LaYCo [Immm, No. 71], at p = 8 GPa / r2SCAN-L / volume per atom 22.7 A^3/atom
monoclinic SF6 / r2SCAN+rVV10 / volume per atom 11.8 A^3/atom; vs measured: volume 12.64 Å³/atom (diffraction)
spinel ZnGa2O4, at p = 3 GPa / DFT (PBEsol) / volume per atom 10.2 A^3/atom
PdRuF6 [P312] / MACE-MPA-0 (machine-learned potential) / volume per atom 13.9 A^3/atom
Ba4Hf3S10 [I4/mmm, No. 139] / r2SCAN+rVV10 / volume per atom 25.7 A^3/atom
KMg4Sb3 [R-3m, No. 166], +1% isotropic strain within the (0001) plane / hybrid DFT (HSE06) / volume per atom 31.0 A^3/atom
CoNiCu [P4/nmm, No. 129] / DFT (r2SCAN) / volume per atom 10.9 A^3/atom
In2AlP2Sb [P3m1, No. 156] / hybrid DFT (HSE06) / volume per atom 26.7 A^3/atom
V3Cr3Ge2 [R32, No. 155] / DFT (PBEsol) / volume per atom 12.2 A^3/atom
Pd2Cu13 [P-1, No. 2], +3% isotropic strain within the (001) plane / MEAM (force field) / volume per atom 12.2 A^3/atom
jacobsite (MnFe2O4) / r2SCAN+U / volume per atom 11.1 A^3/atom; vs measured: volume 10.96 Å³/atom (diffraction)
Rh3Se2 [C2/c, No. 15] / DFT (r2SCAN) / volume per atom 16.1 A^3/atom
Ca2Zn3 [P4/mbm, No. 127] / DFT (PBEsol) / volume per atom 22.4 A^3/atom
Ti3Ta [Imm2, No. 44] / DFT (r2SCAN) / volume per atom 17.6 A^3/atom
Na2TiWN4 [I-4, No. 82] / DFT (r2SCAN) / volume per atom 14.7 A^3/atom
Cs2Rb2K2O [I41/acd, No. 142] / DFT (r2SCAN) / volume per atom 65.6 A^3/atom